Simulation summary

CuCo₃Ru in R3m | BEEF-vdW | calculated bandgap 0.00 eV
α-As, atomically thin sheet, 4L | HSE06+D3(BJ) | calculated bandgap 0.00 eV; vs observed: bulk As (amorphous): band gap = 1.18 eV (300 K)
Sn₂GaHf₄N₂ in P6̄m2 | r2SCAN | calculated bandgap 0.00 eV
In₃AsSb₂(100) in C2/m, thickness t = 9.1 Å | HSE06 | calculated bandgap 0.00 eV
SnHgSe in Cmme | HSE06 | calculated bandgap 0.00 eV
In₃Se in R3̄m | r2SCAN+rVV10 | calculated bandgap 0.00 eV
SnZn₂S₄ in I4̄2m | r2SCANh | calculated bandgap 2.86 eV
Sc3HfAl8 in P3m1 | r2SCAN | calculated bandgap 0.00 eV
Mg₂CaS₃ in P3̄m1 | GW (G₀W₀@r2SCAN) | calculated bandgap 4.89 eV
AlSrSiN₃ in P2₁ | HSE06 | calculated bandgap 4.61 eV
Na2EuF6 in Amm2 | HSE06 | calculated bandgap 0.00 eV
Cu3Mn3S8 in R-3m | r2SCAN | calculated bandgap 0.00 eV
Nb₂TiO₆ in C2 | HSE06 | calculated bandgap 0.00 eV
Nb2CrMn3Ru6 in C2/m | HISS | calculated bandgap 0.00 eV
SnHg₃Te₃S in Cm | HSE06 | calculated bandgap 0.00 eV
Sn₄Ag₃CuLa₂ in P4̄m2 | r2SCAN | calculated bandgap 0.00 eV
HgSe in Pnma | HSE06 | calculated bandgap 1.70 eV; vs observed: HgSe (F-43m): band gap = 0.0 eV (zero-gap material)
Ca₂GeS₄ in Ama2 | r2SCAN | calculated bandgap 2.90 eV
PbSb₂O₆ in P3̄1m, at 5 GPa | BLYP | calculated bandgap 2.07 eV; vs observed: PbSb2O6 (P-31m): optical gap = 3.54 eV (taking the edge as indirect, at an unstated temperature, by diffuse reflectance, on a powder)
Hf4C3O in Cmmm | rMS-RPBEl | calculated bandgap 0.00 eV
AlFeLa₂O₆ in R3̄ | r2SCAN+U | calculated bandgap 2.67 eV
Sr₂V₀.₇₅Fe₀.₂₅O₄ in I4/mmm, random solid solution | HSE06 (remark: One of its two starts of the spins gave no result, and may have been far lower, so its energies are only upper limits) | calculated bandgap 1.61 eV
PuSrRb₂Br₈ in P2/m | HSE06 | calculated bandgap 1.62 eV
Ga₈Ni₃CoCa₄ in Cm, with the lattice vectors of Ba₄CoNi₃Ga₈ | HSE06 | calculated bandgap 0.00 eV
C₂H₆Cl₅SeTa in Cmc2₁, +2.25% shear deformation between [001] and [100] | HSE06+D3(BJ) (remark: doubtful: the cell may not be fully relaxed) | calculated bandgap 3.25 eV
KNaCa2Br6 in R3 | HSE06 | calculated bandgap 5.82 eV
Ga₂InBa₆ in Immm | r2SCAN | calculated bandgap 0.00 eV
MgGe₂O₅ in P1̄ | HSE06 | calculated bandgap 4.72 eV
SnTl₂Te₅ in I4/mcm | r2SCAN+rVV10 | calculated bandgap 0.00 eV; vs observed: SnTl2Te5 (phase not stated): band gap = 0.25 eV (Seebeck curve shape)
Al₃IrY₁₀ in P6₃/mmc | r2SCAN | calculated bandgap 0.00 eV
Ca3Zn2P4 in C2/m | HSE06 | calculated bandgap 0.10 eV
InRh₃Sc₂ in P4/mmm | r2SCAN | calculated bandgap 0.00 eV